Q: What does r2SCAN+U give for MnO(SO4) [Pnma]?
A: The theoretical band gap is 0.78 eV.

Q: What does PBEsol+DMFT give for cubic titanium trialuminide (biaxial ε∥ = -1.5%, (001) plane)?
A: The theoretical band gap is 0.00 eV.
Measurements on unstrained TiAl3 (phase not stated) find a band gap of 0 eV (metallic, no gap).

Q: What does r²SCAN give for CaMgMo2N4 [P63/mmc]?
A: The theoretical band gap is 0.40 eV.

Q: What does HSE06 give for CoAg [P4/nmm]?
A: The theoretical band gap is 0.00 eV.

Q: What does HSE06 give for NaAs2S3 [Cm]?
A: The theoretical band gap is 2.52 eV.

Task: estimate the r²SCAN result for VCo2Ni [R-3m].
Answer: theoretical band gap 0.00 eV

Task: estimate the HSE06 result for ThRuOsGe2 [I-4m2].
Answer: theoretical band gap 0.00 eV

Task: estimate the HSE06 result for AgBiTe2 [R-3m].
Answer: theoretical band gap 0.29 eV
In the lab, AgBiTe2 (rocksalt (B1), Fm-3m) shows a band gap of 0.3 eV.

Q: What does HSE06 give for Na4FeH6 [P4/mnc]?
A: The theoretical band gap is 3.33 eV.

Task: estimate the TASK result for NaScAg2Cl6 [R3] (at a pressure of 6 GPa).
Answer: theoretical band gap 3.71 eV

Q: What does rev-vdW-DF2 give for Al2NP [Pmma]?
A: The theoretical band gap is 0.31 eV.

Task: estimate the HSE06 result for CdO [F-43m].
Answer: theoretical band gap 0.99 eV
When CdO (Fm-3m) is measured, the band gap is 0.84 eV (100 K, thermoreflectance).